Calculated properties

We ran HSE12 on CuLiP2Sr2 [Pmm2, No. 25] (superlattice with 1/1 periodicity) and found that its θD from the mean sound velocity is 373.8 K.

We ran revTPSS on CoMgNi [Imma, No. 74] and found that its density is 6.09 g/cm^3 and its density of states at the Fermi level is 0.78 per eV per atom.

When AgGa3Pt4Sr2 [P-4m2, No. 115] is calculated with r2SCAN, the real dielectric function ε1(633 nm) is -6.4 and the imaginary permittivity ε″ at 633 nm is 13.

When Se vacancy in AgInSeS [Cc] (in the growth that favours it most) is calculated with r²SCAN+rVV10 with HSE06 band edges, the formation energy with the Fermi level at midgap is 1.72 eV.

When V_S^0 (site 4 of 5) in Cd7HgS7Se [Cm, No. 8] (supercell of 32 atoms) is calculated with HSE06, the computed widest band gap in the vicinity of the Fermi level is 2.052 eV and the computed energy gap between occupied and unoccupied states is 2.052 eV.

When BiCaGaIn [Pmmm, No. 47] is calculated with r²SCAN+rVV10, the ħω_p (intraband, unscreened) is 6.62 eV, the lowest of the three principal unscreened plasma energies is 6.32 eV, the lowest bulk plasmon energy is 11.98 eV, the plasmonic figure of merit −ε′/ε″ at 633 nm is 0.91, the αs (opaque sample) is 23 % and the T_vis of a 10 nm film is 22 %.

We ran r²SCAN + SOC on Cu2S3SeSnZn [P1, No. 1] and found that its VB spin splitting is 0.00 meV, its coefficient α of the SOC-induced valence-band spin splitting is 0.16 eV Å, its spin splitting of the conduction band is 0.00 meV and its conduction band spin splitting parameter αc is 0.32 eV Å.

We ran r²SCAN+U shifted to the HSE06 gap on Br4INaU [C2/m, No. 12] and found that its principal refractive index at 589 nm (9° from a) is 1.77, its refractive index for 589 nm light polarised parallel to the b-axis is 1.82 and its refractive index at 589 nm for light polarized nearly perpendicular to the ab plane is 1.85.

When Co2PtTi3 [P4/mmm, No. 123] is calculated with r2SCAN, the Co magnetic moment is 1.56 Bohr magnetons and the Pt magnetic moment is 0.07 Bohr magnetons.

When BaCl6MgRb2 [P21/c, No. 14] is calculated with HSE06, the computed band gap Eg is 6.6 eV.

When BeCu2GeS4 [Aem2, No. 39] is calculated with r2SCAN, the absorption edge at α = 10 μm⁻¹ is 1.941 eV, the R(589 nm) is 30.51 %, the n at 589 nm is 3.299, the absorption index k at 589 nm is 0.714, the n at 193 nm is 2.459 and the absorption index k at 193 nm is 1.346.

We ran PBEsol on Mg4ZnCd3Ga4 [P-43m] (remark: without LO-TO splitting) and found that its highest-frequency Γ mode without LO–TO splitting is 240 cm^-1.

We ran r²SCAN+rVV10 on CrB(010) (Cmcm)/CdZnTe2(100) (P-4m2) [zincblende (110)] (remark: this method failed a lab check: work of separation) and found that its ideal work of separation is 1.78 J m-2.

When HoIr (Pm-3m) is measured, the volume is 19.36 Å³/atom (diffraction). When HoIr [Pm-3m, No. 221] is calculated with MS2, the average volume per atom is 19 Å^3/atom.

When the a-Al2O3–In3Zr interface is calculated with r²SCAN with HSE06 band edges (remark: a learned potential made the glass; doubtful), the hole injection barrier is 4.397 eV.

We ran r²SCAN+rVV10 on YB6(111) (calcium hexaboride type) with a Zn(0001) overlayer and found that its ideal work of separation is 1.04 J m-2, its effective work of adhesion min(W_sep, 2γ_metal) is 1.04 J m-2 and its separation between the metal and substrate slabs is 2.23 Å.

When Sn_Bi in B2BiLuO6 [R-3, No. 148] is calculated with r²SCAN with HSE06 band edges, the spectral width of the emission at room temperature (e⁻ capture, initial q = 0) is 0.78 eV.

When a randomly mixed alloy of Zn0.5Cu0.5WO4 [P2/c, No. 13] is calculated with r2SCAN (remark: The cell didn't keep the structure that is given, since it was strained by 5%, so its values are those of a distorted form), the density is 7.85 g/cm^3.

When Be_Al in AlF5Sr [P21/c, No. 14] (atomic position 4e: 0.3, 0.21, 0.66) is calculated with HSE06, the (1+/0) CTL above the VBM is 1.32 eV, the (1+/0) CTL below the CBM is 8.49 eV, the (0/1−) CTL above the VBM is 1.43 eV and the (0/1−) CTL below the CBM is 8.39 eV.

We ran r2SCAN on Al3C2 [C2/m, No. 12] and found that its density is 2.84 g/cm^3, its decomposition energy (negative if stable) is 130 meV/atom, its cohesive energy is 5.28 eV atom⁻¹ and its density of states at the Fermi level is 0.06 per eV per atom.

When NiAl(110) (Pm-3m)/GdSb(100) (Fm-3m) is calculated with r²SCAN+rVV10, the ideal work of separation is 1.62 J m-2, the smallest cross-interface atomic separation is 2.63 Å and the work function of NiAl minus that of GdSb is 0.81 eV.

When BiCoO(AsO4) [P-1] is calculated with r²SCAN+U, the average volume per atom is 13 Å^3/atom.

When C8H16N2O6 [P21/c, No. 14] is calculated with r²SCAN+rVV10, the average volume per atom is 8 Å^3/atom.

We ran r²SCAN+rVV10 on InAs(110) (F-43m)/PrOI(001) (P4/nmm) and found that its ideal work of separation is 0.22 J m-2, its smallest cross-interface atomic separation is 3.76 Å and its interface dipole (ID) is 0.24 eV.

When Sr2H3I [P-3m1] is calculated with r²SCAN + SOC, the VB spin splitting is 0.00 meV, the coefficient α of the SOC-induced valence-band spin splitting is 0.00 eV Å, the spin splitting of the conduction band is 0.00 meV and the conduction band spin splitting parameter αc is 0.00 eV Å.

When CK2Mn3O11V2 [P63/m, No. 176] is calculated with r²SCAN+U, the energy separation to the next valence band of the same spin is 0.04 eV.

We ran r2SCAN on BiO6OsPb [P-31c, No. 163] and found that its Os spin moment magnitude (with SOC) is 0.46 Bohr magnetons and its total spin moment M_spin with spin–orbit coupling (SOC) is 0.90 μB per formula unit.

We ran r2SCAN on AgCaCl4Li [Imma, No. 74] and found that its nearest-neighbour bond length d(Ag–Cl) is 2.54 Å, its nearest-neighbour bond length d(Li–Cl) is 2.58 Å and its nearest-neighbour bond length d(Ca–Cl) is 2.71 Å.

When SrNi2(PO4)2·2H2O [C2/m, No. 12] is calculated with HSE06, the computed lowest direct bandgap is 5.56 eV.

When Ge3Ir2Y3 [Cmcm, No. 63] is calculated with r2SCAN, the imaginary dielectric function ε2 (interband only) at 3 eV is 13 and the imaginary dielectric function ε2 (interband only) at 5 eV is 9.0.

When NbPdSi [Pnma, No. 62] (under uniaxial strain of -1% in the [100] direction) is calculated with r²SCAN+D3(BJ)+SOC, the average volume per atom is 15 Å^3/atom.

When K2Nb3O12RuSr2 [Cmmm, No. 65] (double counting: following, bands: r2scan, kelvin: 600) is calculated with r²SCAN+DMFT at 600 K, paramagnetic, the DMFT spectral gap in the paramagnetic state is 0.0 eV, the largest persistent on-site moment along one axis in the paramagnetic DMFT solution is 0.41 Bohr magnetons and the largest instantaneous local magnetic moment along one axis from DMFT is 1.37 Bohr magnetons.